With r²SCAN, we obtain for TiFePt2 (space group P4/mmm) a hull distance of 14 meV per atom, a cohesive energy of the solid of 5.94 eV/atom, a DOS at E<sub>F</sub> of 0.37 per eV per atom, a bare electronic specific heat coefficient γ of 3.48 mJ/(mol K²), a density of 14.28 g/cc and a DFT+SOC formation energy of -0.750 eV/atom.
With r²SCAN, we obtain for SrPd<sub>4</sub>In<sub>2</sub>Al (space group R-3m) a hull distance of 79 meV per atom, a cohesive energy of the solid of 4.02 eV/atom, a DOS at E<sub>F</sub> of 0.44 per eV per atom, a bare electronic specific heat coefficient γ of 8.32 mJ/(mol K²) and a density of 8.05 g/cc.
With r²SCAN, we obtain for Am<sub>2</sub>SnS<sub>5</sub> (space group Pbam) a hull distance of 10 meV per atom, a cohesive energy of the solid of 4.26 eV/atom, a DOS at E<sub>F</sub> of 0.68 per eV per atom, a bare electronic specific heat coefficient γ of 12.72 mJ/(mol K²), a density of 7.43 g/cc and a DFT+SOC formation energy of -1.457 eV/atom.
With r²SCAN, we obtain for PdPt3Zn (space group P21/m) a hull distance of 100 meV per atom, a cohesive energy of the solid of 4.74 eV/atom, a DOS at E<sub>F</sub> of 1.12 per eV per atom, a bare electronic specific heat coefficient γ of 13.20 mJ/(mol K²), a density of 16.82 g/cc and a DFT+SOC formation energy of -0.207 eV/atom.
With r²SCAN, we obtain for IrCu<sub>5</sub>Ga<sub>2</sub> (space group Pbam) a hull distance of 43 meV per atom, a cohesive energy of the solid of 4.18 eV/atom, a DOS at E<sub>F</sub> of 0.31 per eV per atom, a bare electronic specific heat coefficient γ of 5.92 mJ/(mol K²), a density of 10.76 g/cc and a DFT+SOC formation energy of -0.145 eV/atom.
With r²SCAN, we obtain for ScZr<sub>2</sub>NiCu<sub>2</sub>Ga<sub>3</sub> (space group Amm2) a hull distance of 23 meV per atom, a cohesive energy of the solid of 4.61 eV/atom, a DOS at E<sub>F</sub> of 0.66 per eV per atom, a bare electronic specific heat coefficient γ of 13.95 mJ/(mol K²) and a density of 7.20 g/cc.
When FePt (P4/mmm) is measured, the formation enthalpy is -46 kJ/mol (high-temperature direct synthesis calorimetry). When FePt (tetraferroplatinum, tetragonal, P4/mmm) is measured, the density is 15.16 g/cm³. Calculations on FePt (space group I4<sub>1</sub>/amd) with r²SCAN yield a hull distance of 63 meV per atom, a cohesive energy of the solid of 5.45 eV/atom, a DOS at E<sub>F</sub> of 0.74 per eV per atom, a bare electronic specific heat coefficient γ of 3.48 mJ/(mol K²), a density of 14.9 g/cc and a DFT+SOC formation energy of -0.267 eV/atom.
Calculations on HfNi<sub>15</sub>Si<sub>4</sub> (space group P4/mmm) with r²SCAN yield a hull distance of 19 meV per atom, a cohesive energy of the solid of 5.17 eV/atom, a DOS at E<sub>F</sub> of 0.46 per eV per atom, a bare electronic specific heat coefficient γ of 21.8 mJ/(mol K²), a density of 8.97 g/cc and a DFT+SOC formation energy of -0.431 eV/atom.
With r²SCAN, we obtain for ScPd<sub>2</sub>Zn<sub>3</sub> (space group P6/mmm) a hull distance of 5 meV per atom, a cohesive energy of the solid of 3.36 eV/atom, a DOS at E<sub>F</sub> of 0.53 per eV per atom, a bare electronic specific heat coefficient γ of 7.50 mJ/(mol K²) and a density of 7.85 g/cc.
Calculations on Ca<sub>5</sub>Si<sub>3</sub>F (space group I4/mcm) with r²SCAN yield a hull distance of 6 meV per atom, a cohesive energy of the solid of 3.99 eV/atom, a DOS at E<sub>F</sub> of 0.34 per eV per atom, a bare electronic specific heat coefficient γ of 7.29 mJ/(mol K²) and a density of 2.36 g/cc.
With r²SCAN, we obtain for HfZr5Ti2 (space group Immm) a hull distance of 76 meV per atom, a cohesive energy of the solid of 5.46 eV/atom, a DOS at E<sub>F</sub> of 1.07 per eV per atom, a bare electronic specific heat coefficient γ of 20.16 mJ/(mol K²), a density of 6.96 g/cc and a DFT+SOC formation energy of 0.064 eV/atom.
With r²SCAN, we obtain for Ca5Mg2Al (space group Pbam) a hull distance of 55 meV per atom, a cohesive energy of the solid of 2.26 eV/atom, a DOS at E<sub>F</sub> of 0.74 per eV per atom, a bare electronic specific heat coefficient γ of 14.08 mJ/(mol K²) and a density of 1.75 g/cc.
Calculations on B2 TmAu with r²SCAN (remark: 4f levels left out) yield a hull distance of 28 meV per atom, a DOS at E<sub>F</sub> of 0.46 per eV per atom, a bare electronic specific heat coefficient γ of 2.16 mJ/(mol K²), a density of 13.92 g/cc and a DFT+SOC formation energy of -0.979 eV/atom.
With r²SCAN, we obtain for CaRhZn<sub>4</sub> (space group Pmma) a hull distance of 72 meV per atom, a cohesive energy of the solid of 2.56 eV/atom, a DOS at E<sub>F</sub> of 0.35 per eV per atom, a bare electronic specific heat coefficient γ of 4.98 mJ/(mol K²) and a density of 6.31 g/cc.
Calculations on Sr<sub>3</sub>Pt<sub>3</sub>Ga<sub>8</sub> (space group C2/m) with r²SCAN yield a hull distance of 86 meV per atom, a cohesive energy of the solid of 3.92 eV/atom, a DOS at E<sub>F</sub> of 0.30 per eV per atom, a bare electronic specific heat coefficient γ of 10.1 mJ/(mol K²), a density of 8.47 g/cc and a DFT+SOC formation energy of -0.685 eV/atom.
Calculations on Zr3Cu4Ge6 (space group I4/mmm) with r²SCAN yield a hull distance of 17 meV per atom, a cohesive energy of the solid of 4.75 eV/atom, a DOS at E<sub>F</sub> of 0.23 per eV per atom, a bare electronic specific heat coefficient γ of 7.2 mJ/(mol K²) and a density of 7.67 g/cc.